Simulation summary

When B3 beryllium selenide (-0.75% biaxial strain in the (001) plane) is calculated with PBE, the mean electron effective mass is 0.35 m_e. We ran r²SCAN on CeTi$_{2}$Si$_{2}$C (P4/mmm) and found that its density is 5.11 g/cm³, its cohesive energy is 5.88 eV/atom and its states at Fermi level is 0.539 per eV per atom. We ran r²SCAN+rVV10 on ordered K$_{0.5}$Na$_{0.5}$HgF$_{3}$ (R3) and found that its formation energy is -2.2 eV/atom. When h-BN (P63/mmc) (+1% biaxial strain in the (0001) plane) is calculated with GW (G0W0@PBE), the theoretical smallest direct gap is 5.005 eV. In experiments on BN (hexagonal (h-BN), P63/mmc), the smallest direct gap is 6.45 eV (film, doped, 300 K, photocurrent excitation spectroscopy). When Nb2VN5 (C2/m) is calculated with r²SCAN, the volume is 12 Å³/atom. We ran r²SCAN on LiBeSi (P4/nmm) and found that its formation energy is 0.0 eV/atom. We ran r²SCAN on Ti$_{6}$Sn$_{5}$ (P6$_{3}$/mmc) (remark: the magnetic order is undecided) and found that its largest atomic moment is 0.40 μB, its magnetisation is 0.00 T, its size of the spin polarisation at Fermi level is 0.0 % and its lead of parallel spins over the best other order is -1 meV per magnetic atom. When Na2Sr2NI3 (R-3m) is calculated with r²SCAN, the density is 4.34 g/cm³, the energy above competing phases is 42 meV/atom and the cohesive energy is 3.14 eV/atom. When SiAsH (Cmc2$_{1}$) is calculated with r²SCAN+rVV10, the density is 3.28 g/cm³, the energy above competing phases is 8 meV/atom and the cohesive energy is 3.47 eV/atom. When KCu$_{6}$Se$_{5}$ (P$\bar{4}$m2) is calculated with r²SCAN, the formation energy is -0.4 eV/atom. When LiBC (P63/mmc) is calculated with r²SCAN, the formation energy is -0.4 eV/atom. We ran PBEsol on ordered InSb$_{0.75}$As$_{0.25}$ (P$\bar{4}$3m) and found that its volume is 33 Å³/atom.